{"formula": "Hg4S3", "sg": "C2, No. 5", "xc": "HSE06+D3", "calculated band gap [eV]": 1.84}
{"formula": "Cs2BeMn2Te4", "sg": "Ibam, No. 72", "xc": "r2SCAN+rVV10", "density [g/cm³]": 5.01, "energy above competing phases [meV/atom]": 3, "cohesive energy [eV/atom]": 3.38}
{"formula": "RbI2F", "sg": "P4/mmm, No. 123", "xc": "HSE", "calculated least direct gap [eV]": 1.93, "calculated band gap with spin-orbit coupling [eV]": 1.59}
{"formula": "B2NP", "sg": "Cm", "xc": "LDA", "lowest optical phonon at the zone centre (negative if imaginary) [cm⁻¹]": 274.6}
{"formula": "alpha-Pt2Si", "case": "at 1.5 GPa", "xc": "GGA-PBE", "volume [Å³/atom]": 15.9, "lab value": "Pt2Si (I4/mmm) at ambient pressure: volume 15.49 Å³/atom (diffraction)"}
{"formula": "Pb2MgTeO6", "sg": "R-3", "xc": "HSE", "calculated least direct gap [eV]": 4.35, "density [g/cm³]": 8.64, "energy above competing phases [meV/atom]": 21}
{"formula": "A15 Nb3Al", "sg": "Pm-3n, No. 223", "xc": "r²SCAN", "volume [Å³/atom]": 17.4}
{"formula": "MgNbNi2Sb2", "sg": "P-4m2", "case": "temperature: 300", "xc": "PET-OMAD, anharmonic (SCPH), on a structure that the potential relaxed and DFT didn't", "lowest static frequency in the superlattice at 300 K by SCPH in a learned potential [cm⁻¹]": 58, "static frequency of the softest mode that doubles the cell at 300 K by SCPH in a learned potential [cm⁻¹]": 61, "anharmonicity σ at 300 K by SCPH in a learned potential": 0.20, "vibrational free energy at 300 K by SCPH in a learned potential [meV per atom]": -16.8, "temperature from which it is stable by SCPH in a learned potential [K]": 0.0}
{"formula": "Ba2Mg4Sb3As", "sg": "Cm, No. 8", "xc": "PET-OMAD-S (machine-learned potential)", "bulk modulus [GPa]": 39}
{"formula": "GeCr2SiSe6", "sg": "R3, No. 146", "case": "atomically thin sheet, 1 layer", "xc": "rVV10", "cleavage energy [J/m2]": 0.38}
{"formula": "LaNi8BeSi4", "sg": "I4/mcm, No. 140", "xc": "r²SCAN", "net moment [μB/atom]": 0.00}
{"formula": "MgCd2Pb", "sg": "P4/mmm, No. 123", "xc": "r²SCAN", "volume [Å³/atom]": 23.8}